formula & space group & system & lab value & theory & remark & result \\
\hline
In$_3$Sr$_5$ & P6$_3$/mcm & - & - & DFT-r2SCAN & - & E above hull 45 meV atom⁻¹; atomisation energy per atom 2.44 eV atom⁻¹; N(E$_F$) 0.57 per eV per atom; γ$_{bare}$ 10.64 mJ/(mol K²); volumetric mass density 4.10 g/cm^3 \\
Co$_3$Fe$_2$ & R$\bar{3}$m & - & - & PBEsol+DMFT & not the ground state & Sommerfeld constant 52.50 mJ/(mol K²) \\
CaPd2As2 & P4/mmm & - & CaPd2As2 (I4/mmm): Sommerfeld coefficient 6.5 mJ/(mol K²) (from 0.45 to 4.5 K, from the normal-state heat capacity, on a single crystal) & DFT-r2SCAN & - & E above hull 47 meV atom⁻¹; atomisation energy per atom 3.97 eV atom⁻¹; N(E$_F$) 0.30 per eV per atom; γ$_{bare}$ 3.50 mJ/(mol K²); volumetric mass density 6.97 g/cm^3 \\
cobalt monoboride (CoB) & Pnma & (010)-plane biaxial strain: +3%, cell clamped out of plane & unstrained CoB (Pnma): Sommerfeld coefficient 0.66 mJ/(mol K²) & PBEsol+DMFT & - & Sommerfeld constant 1.092 mJ/(mol K²) \\
InRhSc$_4$ & P4/mmm & - & - & PBEsol+DMFT & - & Sommerfeld constant 28.548 mJ/(mol K²) \\
FeMnNbSc & P4$_2$/mmc & +4.5% biaxial strain parallel to (001) & - & PBEsol+DMFT & - & Sommerfeld constant 22.328 mJ/(mol K²) \\
RuLaGe$_2$ & P2$_1$/m & - & - & PBEsol+DMFT & - & Sommerfeld constant 3.696 mJ/(mol K²) \\
Pd$_2$Pt$_2$Co & I4/mmm & - & - & PBEsol+DMFT & - & Sommerfeld constant 57.95 mJ/(mol K²) \\
HfPd9Te2 & P4/mmm & - & - & DFT-r2SCAN & - & E above hull 77 meV atom⁻¹; atomisation energy per atom 4.40 eV atom⁻¹; N(E$_F$) 0.57 per eV per atom; γ$_{bare}$ 16.0 mJ/(mol K²); volumetric mass density 11.62 g/cm^3; formation enthalpy with spin-orbit coupling -0.408 eV atom⁻¹ \\
Sn$_3$Ir$_2$Sc$_3$ & P$\bar{6}$2m & - & - & DFT-r2SCAN & - & E above hull 17 meV atom⁻¹; atomisation energy per atom 5.32 eV atom⁻¹; N(E$_F$) 0.36 per eV per atom; γ$_{bare}$ 6.80 mJ/(mol K²); volumetric mass density 9.18 g/cm^3; formation enthalpy with spin-orbit coupling -0.793 eV atom⁻¹ \\
Cu2FeAlO4 & P-3m1 & - & - & r²SCAN+U & - & vibrational entropy S$_{vib}$ at T = 50 K 11.2 J/(mol K); vibrational entropy S$_{vib}$ at T = 100 K 40.0 J/(mol K); vibrational entropy S$_{vib}$ at T = 200 K 99.2 J/(mol K); vibrational entropy S$_{vib}$ at T = 298 K 152.8 J/(mol K); vibrational entropy S$_{vib}$ at T = 600 K 271.2 J/(mol K); vibrational entropy S$_{vib}$ at T = 1000 K 368.0 J/(mol K) \\
lepidocrocite (iron oxyhydroxide) (FeO(OH)) & Cmc2$_1$ & - & standard entropy 65.08 J/(mol K) (at standard temperature, from the subambient heat capacity) & r²SCAN+U+rVV10 & - & vibrational entropy S$_{vib}$ at T = 50 K 2.0 J/(mol K); vibrational entropy S$_{vib}$ at T = 100 K 10.0 J/(mol K); vibrational entropy S$_{vib}$ at T = 200 K 32.4 J/(mol K); vibrational entropy S$_{vib}$ at T = 298 K 54.0 J/(mol K); vibrational entropy S$_{vib}$ at T = 600 K 104.4 J/(mol K); vibrational entropy S$_{vib}$ at T = 1000 K 147.6 J/(mol K) \\